Computed values

* tetragonal Ga2 Se1 Si1 (I-42d), CB electrons: r²SCAN + SOC Seebeck coefficient at 300 K (doping 1e+18 per cm³) -452 μV/K, Seebeck coefficient at 300 K (doping 1e+19 per cm³) -262 μV/K, Seebeck coefficient at 300 K (doping 1e+20 per cm³) -112 μV/K, Seebeck coefficient at 300 K (doping 1e+21 per cm³) -45 μV/K
* monoclinic Se6 Sn1 Sr5 (C2/m), absolute temperature 300 K: r²SCAN+rVV10 median free path (heat carriers) 15 nm, median speed (heat carriers) 2.0 km/s, median lifetime (heat carriers) 7.5 ps
* tetragonal Ag1 In3 P2 Se2 (P-4m2), positive charge carriers (holes): r²SCAN + SOC (remark: The undoped crystal's own electrons and holes change the coefficient by 10 μV/K or more up to 10¹⁸ per cm³ at 600 K and up to 10¹⁹ at 900 K, and the second set's often at heavier doping and lower temperature too. Those values, of which some even have their sign reversed, hang on the gap, and on giving electrons and holes the same relaxation time. r2SCAN usually makes a gap too narrow. HSE06 gives these bands a gap of 0.92 eV) highest power factor over relaxation time (300 K) 14 ×10¹⁰ W/(m K² s), highest power factor over relaxation time (600 K) 36 ×10¹⁰ W/(m K² s), highest power factor over relaxation time (900 K) 52 ×10¹⁰ W/(m K² s)
* hexagonal Al1 C5 Hf4 Ta2 (P6_3/mmc): r²SCAN net magnetic moment 0.00 μB/atom
* diamond-cubic C, oxygen interstitial migration, charge state 0: HSE migration barrier (in all three dimensions) 3.14 eV
* orthorhombic Al1 H4 Na1 (Cmcm): r²SCAN volume 13.1 Å³/atom; vs expt.: Al1 H4 Na1 (I41/a): volume 11.92 Å³/atom (diffraction)
* monoclinic Ag1 Bi1 Ca1 S3 (P2_1/m): r²SCAN electron Frohlich coupling 1.73, electron polaron binding 51 meV, electron polaron mass 0.68 m_e, hole Frohlich coupling 3.54, hole polaron binding 107 meV
* orthorhombic C1 Hf3 N2 (Immm): r²SCAN permittivity at 633 nm (ε1) -8.3, permittivity at 633 nm (ε2) 2.5
* CuAg4Au4 (I4/mmm): r²SCAN states at Fermi level with spin-orbit coupling 0.28 per eV per atom
* rhombohedral Ag2 Ba4 In1 (R-3m): r²SCAN plasma frequency 2.41 eV, rms Fermi velocity 3.80 ×10⁵ m/s, resistivity times mean free path 33.2 ×10⁻¹⁶ Ω m², lowest plasma frequency 2.39 eV, highest plasma frequency 2.45 eV, resistivity times mean free path along best axis 33.0 ×10⁻¹⁶ Ω m²
* (001)-oriented triclinic Bi6 O20 Sr1 V4 surface (P-1): r²SCAN surface ionization energy 5.67 eV
* (021)-oriented monoclinic Mn2 O5 P1 surface (C2/c): r²SCAN surface energy 0.89 J/m2
* orthorhombic Au4 In1 Zr1 (Cmmm): r²SCAN reflectance (450 nm) 52 %, reflectance (550 nm) 56 %, reflectance (633 nm) 53 %, reflectance (650 nm) 53 %
* orthorhombic Se3 Y2 (Fddd): r²SCAN+rVV10 volume 28.6 Å³/atom
* monoclinic Al3 N4 Y1 (Cm), Al 2p core-level photoemission, reference: aluminium, in space group 225: r²SCAN binding energy from the valence band top 72.06 eV, binding energy shift -0.64 eV, initial state part of the shift -2.28 eV, screening part of the shift 1.64 eV
* tetragonal Pa1 Rb3 S8 (I-42m): r²SCAN+rVV10 gap slope with pressure -6.2 meV/GPa, calculated gap slope with log volume 0.13 eV, calculated least direct gap slope with log volume 0.18 eV, hydrostatic bulk modulus 21.6 GPa
* monoclinic Cs2 Er2 S6 U1 (C2/m): r²SCAN+rVV10 (remark: 4f levels left out) calculated band gap 0.96 eV
* tetragonal ordered AlSb0.5As0.5 (P-4m2), electron self-trapping: r²SCAN+rVV10 (remark: no self-trapped carrier was found) trapping energy 0.00 eV
* orthorhombic B6 Ca3 Co8 (Fmmm): r²SCAN mean Bader charge (Ca) 1.33 e, mean Bader charge (Co) -0.16 e, mean Bader charge (B) -0.45 e
* orthorhombic As1 Cd1 Ge1 P1 (I2_12_12_1): r²SCAN+rVV10 lattice thermal conductivity along a at 300 K by the Boltzmann equation in r2SCAN 8.37 W/(m K), lattice thermal conductivity along b at 300 K by the Boltzmann equation in r2SCAN 8.73 W/(m K), lattice thermal conductivity along c at 300 K by the Boltzmann equation in r2SCAN 7.60 W/(m K), free path beyond which half of the heat is carried at 300 K by the Boltzmann equation in r2SCAN 226.7 nm, mean lattice thermal conductivity with one isotope of each element at 300 K by the Boltzmann equation in r2SCAN 8.39 W/(m K), share of the heat-carrying phonons' scattering that is by four-phonon collisions at 300 K by the Boltzmann equation in r2SCAN 13.5 %
* tetragonal Ir1 Mn1 O4 (I4_1md), gap: own, wavelength: 365, period: 100, width: 30, height: 150: Meep, on r²SCAN+rVV10 wire-grid extinction ratio at 365 nm 14.5 dB, wire-grid transmittance at 365 nm 71 %
* orthorhombic Ba4 Ir1 O10 Ti2 (Cmce): r²SCAN energy above hull 0.0 meV/atom, cohesive energy 6.03 eV/atom, density 6.53 g/cm³, formation energy with spin-orbit coupling -2.918 eV/atom
* orthorhombic Fe2 O1 Se2 Sr1 (Pmmn), sulfur-on-selenium substitution (SSe), sublattice concentration 1/8: PBEsol+DMFT (remark: not the ground state) largest lasting moment of a d shell in the paramagnet 3.794 μB, largest instantaneous moment of a d shell 3.826 μB
* monoclinic O6 Si2 Sr1 V1 (C2/c), absolute temperature 600 K: r²SCAN+U frequency below which heat is carried in 100 nm grains (50%) 106 cm-1, frequency below which heat is carried in 100 nm grains (90%) 476 cm-1
* Li4US4 (C2/m): r²SCAN shifted to the HSE06 gap calculated onset above band gap 0.51 eV, onset of direct absorption at 10 per μm 3.17 eV, direct absorption at 589 nm 0.00 per μm
* cubic Bi1 In1 Ti6 (Pm-3): AM05 (remark: doubtful: it includes the strain energy of another functional's geometry) formation energy -0.15 eV/atom
* cinnabar (HgS) (P3221): r²SCAN+rVV10 vibrational free energy (50 K) 27 meV/atom, vibrational free energy (100 K) 19 meV/atom, vibrational free energy (200 K) -9 meV/atom, vibrational free energy (298 K) -48 meV/atom, vibrational free energy (600 K) -208 meV/atom, vibrational free energy (1000 K) -481 meV/atom
* amorphous Na34Si34Al32 oxide: r²SCAN+rVV10 (remark: a learned potential made the glass; this method failed its lab check; its conductivities tend to be low) Allen-Feldman thermal conductivity (600 K) 1.02 W/(m K)
* Sr2CoRhO5 (Cmc21): r²SCAN+U volume 12.8 Å³/atom
* tetragonal Ba1 P4 Pd2 (I4/mmm): r²SCAN volume 19.9 Å³/atom
* tetragonal Fe2 Mn2 Ni1 (I4mm): r²SCAN lowest optical phonon at the zone centre (negative if imaginary) 106.2 cm⁻¹
* trigonal Ni1 Pt1 Si1 (P3m1), +2.4% [1-100] uniaxial strain: r²SCAN+SOC calculated band gap 0.00 eV; vs expt.: unstrained Ni1 Pt1 Si1 (P-62m): band gap 0 eV (metallic, no gap)